First-principles data

Q: What does SG4 give for tetragonal Co$_2$AuSe$_4$ (space group I4$_1$/amd)?
A: The density of states within about 0.4 eV of the Fermi level is 0.459 states/eV per atom.

Q: What does MACE-MPA-0 (machine-learned potential) give for cubic LiFe$_2$Si (space group Fm-3m)?
A: The lowest optical phonon at the zone centre (negative if imaginary) is 132.8 cm⁻¹.

Q: What does r²SCAN give for orthorhombic Mg$_2$BN$_2$Cl (space group Pbca)?
A: The volume is 14.2 Å³ per atom.
In the lab, it shows a volume of 14.26 Å³/atom (diffraction).

Q: What does r²SCAN give for Sr2Pd5Cu2Bi (space group P4/mbm)?
A: The interband ε2 (0.5 eV) is 35, the interband ε2 (0.75 eV) is 31, the interband ε2 (1 eV) is 22, the interband ε2 (1.25 eV) is 26, the interband ε2 (1.5 eV) is 30 and the interband ε2 (2 eV) is 22.

Task: estimate the PET-MAD-S 1.6 (machine-learned potential) result for monoclinic B$_5$As$_3$Sb$_2$ (space group C2) (remark: without LO-TO splitting).
Answer: highest zone-center phonon 662 cm⁻¹

Q: What does r²SCAN give for Mo2BC (space group Cmcm)?
A: The formation energy is -0.28 eV per atom.

Task: estimate the r2SCAN+rVV10 result for Rb4As2S5 (space group Cm).
Answer: energy above hull 34 meV/atom, cohesive energy 3.24 eV/atom and density 3.01 g/cm³

Task: estimate the HSE06 + SOC result for p-type carriers in rhombohedral HfNI (space group R-3m).
Answer: Seebeck coefficient at 300 K (doping 1e+18 per cm³) 432 μV/K, Seebeck coefficient at 300 K (doping 1e+19 per cm³) 240 μV/K, Seebeck coefficient at 300 K (doping 1e+20 per cm³) 85 μV/K and Seebeck coefficient at 300 K (doping 1e+21 per cm³) 19 μV/K

Q: What does PBEsol, with HSE06's band energies give for AgZn2InSe4 (space group I-42m) (carriers: electrons)?
A: The acoustic phonons' share of the electrons' resistance, to the nearest 5% is 0.00 % and the electrons' density-of-states mass on HSE06's bands is 0.12 mₑ.

Task: estimate the r2SCAN + SOC result for tetragonal CdGa$_2$SnAs$_4$ (space group I-42m) (remark: The undoped crystal's own electrons and holes change the coefficient by 10 μV/K or more up to 10¹⁹ per cm³ at 600 K and up to 10¹⁹ at 900 K, and the second set's often at heavier doping and lower temperature too. Those values, of which some even have their sign reversed, hang on the gap, and on giving electrons and holes the same relaxation time. r2SCAN usually makes a gap too narrow. HSE06 gives these bands a gap of 0.57 eV).
Answer: undoped Seebeck coefficient (300 K) -289 μV/K, undoped Seebeck coefficient (600 K) -150 μV/K and undoped Seebeck coefficient (900 K) -107 μV/K

Q: What does r²SCAN give for orthorhombic BaMg$_5$Ga$_3$ (space group Cmcm)?
A: The width of hyperbolic range is 0.00 eV and the mean interband ε2 from 800 to 2500 nm is 39.

Task: estimate the r2SCAN+rVV10 result for rhombohedral LaHCl$_2$ (space group R3m).
Answer: electron effective mass 4.80 electron masses